Computed values

r²SCAN+U run on Cu4BrCl5 in Pmmn, orthorhombic finished: density = 4.00 g/cm³
HSE06 run on MgCd5Se4Te2 in P3m1, trigonal finished: calculated band gap = 1.09 eV
r2SCAN run on SbGaF6 in R-3, rhombohedral finished: density = 4.459 g/cm³, mean distance to the nearest neighbour = 1.934 Å, lattice constant a = 5.246 Å, lattice constant c = 14.32 Å, mean distance from the Ga site to its 6 nearest neighbours = 1.895 Å
r²SCAN+rVV10 shifted to the HSE06 gap run on BSF in P21/m, monoclinic finished: refractive index at 589 nm (at 38° from a) = 1.80, refractive index at 589 nm (at 43° from c) = 1.90, refractive index at 589 nm (along b) = 2.10
r²SCAN+U and HSE06 run on BaVF6 in P-1, triclinic finished: static dielectric constant = 9.9
r²SCAN+rVV10 run on TiRu (110) grown on Au2O3 (010) (remark: this method failed a lab check: work of separation) finished: work of separation = 7.05 J/m²
HSE06 run on CaAl2Te4 in P4/nbm, Mg on Al's site, site 2d at 0.75 0.25 0.5 (remark: further charges may be stable) finished: transition level above valence band (0/-1) = 0.04 eV, transition level below conduction band (0/-1) = 1.93 eV
r²SCAN with independent particles and HSE06's gap, at long wavelengths run on Mg2AsN3 in Cmc21, orthorhombic finished: long-wave birefringence by independent particles = 0.028, long-wave refractive index by independent particles = 2.06
r²SCAN+rVV10 run on BaCaBi in P4/nmm finished: density = 5.53 g/cm³, energy above competing phases = 70 meV/atom, cohesive energy = 3.31 eV/atom, states at Fermi level = 0.33 per eV per atom
r2SCAN run on Y3ONTe2 in Pnma, orthorhombic, at 600 kelvin finished: median speed (heat carriers along the best direction) = 1.4 km/s, median lifetime (heat carriers along the best direction) = 3.4 ps
r2SCAN run on Mn6CoRh in P4/mmm finished: density = 7.62 g/cm³
Ziman's formula (on r²SCAN's electron-phonon coupling, with PBEsol's spin-orbit correction) run on HfNbMoGa2 in Cmmm, orthorhombic, spin-orbit: if heavy finished: rise of the phonon-limited resistivity with temperature at 300 K in r2SCAN, with any correction for spin-orbit coupling = 0.371 % per K
PET-MAD-S 1.6 (machine-learned potential) run on hexagonal yttrium disilicide finished: volume = 19.2 Å³/atom; vs expt.: volume 17.53 Å³/atom (diffraction)
r²SCAN+rVV10 run on GaSiTe3 in P-31m, trigonal, at 300 kelvin finished: median free path (heat carriers) = 24 nm, median speed (heat carriers) = 1.9 km/s, median lifetime (heat carriers) = 11 ps
PBEsol run on NaIn2GaI4 in P2/m, +0.75% uniaxial strain along [001] (remark: without LO-TO splitting) finished: highest zone-center phonon frequency = 130 cm-1
r²SCAN+U run on hübnerite (manganese tungstate) finished: elastic constant (C44) = 64.7 GPa, elastic constant (C55) = 72.2 GPa, elastic constant (C66) = 35.2 GPa, elastic constant (C15) = 6.8 GPa, elastic constant (C25) = -9.5 GPa, elastic constant (C35) = 17.5 GPa